First-principles data

According to DFT (r2SCAN), MnAg2Au (space group I4/mmm) (remark: metallic, and in good metals electrons carry most of the heat) has a ratio of bulk modulus to shear modulus of 3.24, a longitudinal sound velocity v_L of 3.73 km s⁻¹, a shear sound velocity of 1.74 km s⁻¹, an average speed of sound of 1.96 km s⁻¹, a Debye temperature of 228 K and a theoretical minimum κ_L of 0.61 W/(m·K).

According to SevenNet-l3i5 (machine-learned potential), MgSnTe2 (space group P3m1) has a softest optical mode frequency at q = 0 (negative if unstable) of 44.79 1/cm.

According to r2SCAN and r2SCAN+rVV10, Y4OsBr4 (space group C2/c) has a maximum polar LO phonon wavenumber of 212 1/cm.

At the r2SCAN+rVV10 level, ZnGa(CN2)N (space group P63mc) shows a net magnetic moment μ of 0.0 μ_B/atom.

According to hybrid DFT (HSE06), ZnAl2Se4 (space group I-42m) (+2% biaxial strain in the (110) plane) has a softest optical mode frequency at q = 0 (negative if unstable) of 90.89 1/cm.

At the DFT (r2SCAN) level, YFeC (space group Imma) shows an ε_2 at 0.5 eV excluding the intraband (Drude) term of 28, an ε_2 at 0.75 eV excluding the intraband (Drude) term of 26, an ε_2 at 1 eV excluding the intraband (Drude) term of 24, an ε_2 at 1.25 eV excluding the intraband (Drude) term of 21, an ε_2 at 1.5 eV excluding the intraband (Drude) term of 21 and an ε_2 at 2 eV excluding the intraband (Drude) term of 13.

According to DFT (r2SCAN), La2ScHfAs4 (space group P2/m) has an elastic shear modulus of 54.6 GPa, an elastic modulus of 136 GPa, a transverse contraction ratio of 0.24, a ρ_calc of 6.83 g/cm³, a bulk modulus under hydrostatic loading of 88.7 GPa and an A_U of 0.77.

According to DFT (r2SCAN), S on N's site next to Zn on Al's site in wurtzite AlN (space group P63mc) (remark: at or just beyond a band edge in HSE06) has an ε(0/-1) − E_v of 5.08 eV.

At the r2SCAN+rVV10 level, Pm-3m ZrIr3(100) on Pa-3 PdAs2(100) shows a work of separation of 3.20 J m-2, a d_min (film–substrate) of 2.42 Å and a contact potential difference of -0.408 eV.

At the DFT (r2SCAN) level, Cr4ZnGaN2 (space group P-6m2) shows a cell volume per atom of 12 Å³ per atom.

At the r2SCAN+U level, PbCr3(BO3)4 (space group R32) shows a B–O nearest-neighbor distance of 1.37 Å, a Cr–O nearest-neighbor distance of 1.93 Å and a Pb–O nearest-neighbor distance of 2.43 Å.

According to r2SCAN+U, CoTiWO6 (space group P-31c) has an O quadrupolar coupling magnitude of 1.85 MHz and a highest O NQR frequency of 0.521 MHz.

According to DFT (r2SCAN), LaFeGa6 (space group P4/mmm) has a net magnetic moment μ of 0.0 μ_B/atom.

At the DFT (r2SCAN) level, TiGe2O6 (space group C2/c) shows a 46 component of the elastic stiffness tensor in Voigt notation of -4.2 GPa.

At the DFT (r2SCAN) level, HfPt5Sb (space group P4/mmm) shows an electronic DOS at the Fermi energy of 0.43 per eV per atom.

At the DFT (PBEsol) level, LaAuSeTe (space group R-3m) (on the lattice of LaAgSeTe) shows a mean density of states in a window of roughly ±0.2 eV centred on E_F of 0.053 states/eV per atom.

At the DFT (r2SCAN) level, Sn2Ge4SiC (space group Fmm2) (+0.8% uniaxial strain along [001]) shows a cell volume per atom of 22 Å³ per atom.

According to PET-OMat-S (machine-learned potential), a neutral Y vacancy defect (Vac_Y) in Y2CSe (space group P63/mmc) (32-atom cell, from the pure elements) has an E_form of 6.4 eV.

At the DFT (r2SCAN) level, ZrOsGe (space group P-62m) shows a Bader volume averaged over Zr sites of 13.2 Å³, a Bader volume averaged over Os sites of 20.5 Å³ and a Bader volume averaged over Ge sites of 16.1 Å³.

At the DFT (r2SCAN) level, B2NP (space group P3m1) (at 16 GPa) shows a softest optical mode frequency at q = 0 (negative if unstable) of 280.1 1/cm.

At the DFT (r2SCAN) level, defect stannite ZnGa2Se4 shows a per-atom electron population of the occupied Zn(3d) states of 10, a centre of gravity of the occupied Zn 3d states with respect to the top of the valence band of -6.47 eV, a per-atom electron population of the occupied Ga(4s) states of 1.0, a centre of gravity of the occupied Ga 4s states with respect to the top of the valence band of -7.12 eV, a per-atom electron population of the occupied Ga(4p) states of 1.7 and a per-atom electron population of the occupied Se(4p) states of 4.6.

According to DFT (r2SCAN), BaAuAlSn2 (space group I4mm) has a Ba 5d contribution to N(E_F) in states per eV per Ba atom of 0.26, an Au 5d contribution to N(E_F) in states per eV per Au atom of 0.093, an Al 3p contribution to N(E_F) in states per eV per Al atom of 0.28, a Sn 5s contribution to N(E_F) in states per eV per Sn atom of 0.067 and a Sn 5p contribution to N(E_F) in states per eV per Sn atom of 0.40.

According to r2SCAN+U, Cs4PuBr6 (space group Cmce) has an unsigned on-site spin magnetic moment (Pu, w/ SOC) of 5.43 Bohr magnetons and a total spin magnetic moment with spin-orbit coupling of 5.87 μB per formula unit.

At the r2SCAN+rVV10 level, I4/mcm TlInSe2(211) on P42/mnm GeO2(110) shows a work of separation of 0.72 J m-2, a d_min (film–substrate) of 2.22 Å and a potential step due to the interface dipole of -0.90 eV.

At the DFT-LDA level, CsTlZn2P2 (space group P-3m1) (remark: doubtful: the gap is so narrow that the bands may be inverted) shows a CBM effective mass of 0.24 m0.

According to DFT (r2SCAN), Sr2Ti7O16 (space group R-3) has an rms thermal displacement of Sr atoms parallel to c at 298 K of 0.064 Å, an rms displacement of Sr perpendicular to c at 298 K of 0.068 Å, an rms thermal displacement of Ti atoms parallel to c at 298 K of 0.069 Å, an rms displacement of Ti perpendicular to c at 298 K of 0.070 Å, an rms thermal displacement of O atoms parallel to c at 298 K of 0.070 Å and an rms displacement of O perpendicular to c at 298 K of 0.074 Å.

According to DFT (r2SCAN), S in place of As at the interface of Ag(110) on GaAs(110) (0.73×10¹⁴ per cm²) (remark: the reference site may not be converged; an idealized interface; this method failed its lab check on Si and Ge) has a segregation energy E_seg from the GaAs interior of -0.82 eV.

According to DFT (r2SCAN), Nb2Si (space group I4/mcm) (no spin) has a cell volume per atom of 16 Å³ per atom.

According to hybrid DFT (HSE06), LaInGeS4 (space group P21) has a high-frequency dielectric constant of 6.11, a refractive index n of 2.47, a Δn of 0.167, a normal-incidence reflectance below the band gap of 0.180 and a high-frequency polarizability α_∞ of 27.3 Å³ per formula unit.

According to r2SCAN+rVV10, Sc5HfSb6 (space group C2/m) has a real part of the dielectric function at 633 nm of 9.5 and a dielectric loss factor ε″ at 633 nm wavelength of 16.

In experiments on RbSb (P212121), the density is 4.08 g/cm³ (X-ray) and the formation enthalpy is -100 kJ/mol (298.15 K, National Bureau of Standards selected value). According to r2SCAN+rVV10, RbSb (space group P212121) has an energy above the ground-state hull of 0.0 meV atom⁻¹, a cohesive energy (E_coh) of 2.38 eV atom⁻¹, a ρ_calc of 4.11 g/cm³ and a formation energy with SOC of -0.569 eV atom⁻¹.

According to DFT (r2SCAN), CaPt (space group P63/mmc) has an ε_2 at 0.5 eV excluding the intraband (Drude) term of 12, an ε_2 at 0.75 eV excluding the intraband (Drude) term of 5.5, an ε_2 at 1 eV excluding the intraband (Drude) term of 5.1, an ε_2 at 1.25 eV excluding the intraband (Drude) term of 5.4, an ε_2 at 1.5 eV excluding the intraband (Drude) term of 5.4 and an ε_2 at 2 eV excluding the intraband (Drude) term of 4.6.